Calculated properties

[r²SCAN] Zr3NbMo4N8 in Pm: incompressibility = 302 GPa
[r²SCAN] Mg2In3Sn3 in Pmmm: imaginary part of the dielectric constant due to interband transitions at 0.5 eV = 132, imaginary part of the dielectric constant due to interband transitions at 0.75 eV = 101, imaginary part of the dielectric constant due to interband transitions at 1 eV = 71, imaginary part of the dielectric constant due to interband transitions at 1.25 eV = 46, imaginary part of the dielectric constant due to interband transitions at 1.5 eV = 30, imaginary part of the dielectric constant due to interband transitions at 2 eV = 21
[r²SCAN] CaPdAu11 in C2/m: average interband dielectric loss factor ε″ over the 800–2500 nm band = 37
[r2SCAN+rVV10 shifted to the HSE06 gap] InTe in C2/m: computed absorption onset relative to the band gap = 0.17 eV, direct absorption onset at α = 10 μm⁻¹ = 2.34 eV, α at 589 nm (direct transitions only) = 5.9 per μm, ideal solar cell efficiency η (thickness L = 0.5 μm, direct absorption) = 28.0 %
[r2SCAN+rVV10] Cs4Fe2S5 in P-1: formation energy from the elements = -1.19 eV/atom
[r²SCAN] Lu2Mn2B7C (104) surface in Pmc2_1: surface formation energy = 2.11 J/m2
[HSE06+D3] LaFI2, ultrathin sheet, 180°-twisted bilayer, I-on-La stacking: a-axis lattice constant = 4.286 Å, average nearest-neighbor distance = 2.899 Å, out-of-plane distance between the outermost atoms = 12.55 Å, center-to-center interlayer distance = 8.111 Å
[r2SCAN shifted to the HSE06 gap] BaTa2O6 in P4/mmm: n(0) = 2.12, clamped-ion dielectric permittivity ε(∞) = 4.48, optical constant n at 589 nm = 2.18, Δn (long-wavelength limit) = 0.019, birefringence at a wavelength of 589 nm = 0.023, Abbe number = 25
[r²SCAN] Mn3Fe4Co in I4/mmm (remark: the magnetic order is undecided): net magnetic moment μ = 0.72 Bohr magnetons per atom
[r²SCAN] Eu(BF4)2 in C2/m: elastic constant C11 = 117 GPa, elastic constant C12 = 37.1 GPa, elastic constant C13 = 40.6 GPa, elastic constant C22 = 107 GPa, elastic constant C23 = 19.8 GPa, elastic constant C33 = 65.9 GPa
[r²SCAN] La2MgO4 in I4/mmm: Δa/a (%) per 1% ΔV/V = 0.38, per cent change in c-axis length for a unit-cell volume change of 1 per cent = 0.24
[r2SCAN shifted to the HSE06 gap] BiAlV2O8 in P-3m1: direct absorption onset at α = 1 μm⁻¹ = 4.09 eV, computed absorption onset relative to the band gap = 0.18 eV, direct absorption onset at α = 10 μm⁻¹ = 4.37 eV, α at 589 nm (direct transitions only) = 0.00 per μm, ideal solar cell efficiency η (thickness L = 0.5 μm, direct absorption) = 0.0 %
[r²SCAN] HfNbN2 in Pbcm: Hf-5d N(E_F) per eV per Hf atom = 0.35, Nb-4d N(E_F) per eV per Nb atom = 0.58, N-2p N(E_F) per eV per N atom = 0.078
[LC-ωPBE] BeCd3Te4 in I-42m: computed VBM–CBM gap = 6.37 eV
[HSE06] C22H32NiO4P2S4 in P-1: computed VBM–CBM gap = 3.55 eV
[r²SCAN] Fe2Ni6Rh in C2/m: modulus of rigidity = 96.0 GPa, modulus of elasticity in tension = 251 GPa, Poisson coefficient = 0.31, density = 9.28 g/cm3, hydrostatic bulk modulus = 215 GPa, elastic anisotropy (universal index) = 1.2
[HSE06] ZnSnTeO6 in P312, on the lattice of CdSnTeO6: computed E_g (direct) = 3.068 eV
[HSE06+D3(BJ)] Si2Sb2TeSe5 in P1, at 3 GPa: computed E_g (direct) = 0.661 eV
[r²SCAN] Ag2Cu2TiS4 in I-42m (remark: signs depend on the cell's orientation): piezoelectric modulus e14 = -0.31 C/m2, piezoelectric modulus e36 = -0.06 C/m2
[r²SCAN] ScTiCu in P4/nmm: μ_0M = 0.063 T, DOS spin polarization at E_F = 7 %
[r2SCAN+rVV10 shifted to the HSE06 gap] Rb2NdYS4 in P2/m (remark: 4f levels left out): direct absorption onset at α = 1 μm⁻¹ = 3.62 eV, computed absorption onset relative to the band gap = 0.46 eV, direct absorption onset at α = 10 μm⁻¹ = 3.79 eV, α at 589 nm (direct transitions only) = 0.00 per μm, ideal solar cell efficiency η (thickness L = 0.5 μm, direct absorption) = 1.0 %
[HSE06] C in Fd-3m: computed VBM–CBM gap = 5.31 eV [lab value: band gap 5.4 eV (diamond, 298 K)]
[r²SCAN] PtB (10-11) surface in R-3m, Pt-terminated, with B beneath: surface formation energy = 1.89 J/m2
[r2SCAN+U] Pb2NiWO6 in Fm-3m: band gap pressure coefficient = -6.4 meV/GPa, computed hydrostatic deformation potential of the gap (dE_g/dlnV) = 1.02 eV, logarithmic volume derivative of the magnetic moment = -0.02, hydrostatic bulk modulus = 159 GPa
[HSE06] melt-quenched amorphous Si2N2O, Pd(Si) defect, ⟨…⟩ over sites (remark: this method missed its lab check in oxides; a learned potential made the glass; only 3 of 6 sites gave a value): vertical transition level (-1 → 0) relative to the valence band maximum = 0.24 eV, -1 → 0 charge transition level below the conduction band bottom, atoms fixed in the relaxed structure of charge state -1 = 4.64 eV
[r2SCAN's bands fitted to HSE06's (with spin-orbit coupling)] BiSb3Se6 in P2_1/m: band gap used in the calculation (HSE06 with spin-orbit coupling) = 0.55 eV
[r²SCAN] KCuNiSe3 in P2_1/m: net magnetic moment μ = 0.04 Bohr magnetons per atom
[r2SCAN+rVV10] ReHCl6 in P-1: magnitude of m_s(Re) with SOC = 1.08 μ_B
[r²SCAN] BaCuIrO5 in P-1: elastic constant C11 = 105 GPa, elastic constant C12 = 36.2 GPa, elastic constant C13 = 40.5 GPa, elastic constant C22 = 160 GPa, elastic constant C23 = 63.2 GPa, elastic constant C33 = 127 GPa
[r²SCAN] YInAl2 in P4/mmm: DOS(E_F) = 0.34 per eV per atom
[HSE06] TiW2Mo2C5 in P3m1: computed VBM–CBM gap = 0.00 eV
[r2SCANh] Zr3N4 in Pnma: computed VBM–CBM gap = 2.03 eV [lab value: band gap 1.8 eV (optical absorption)]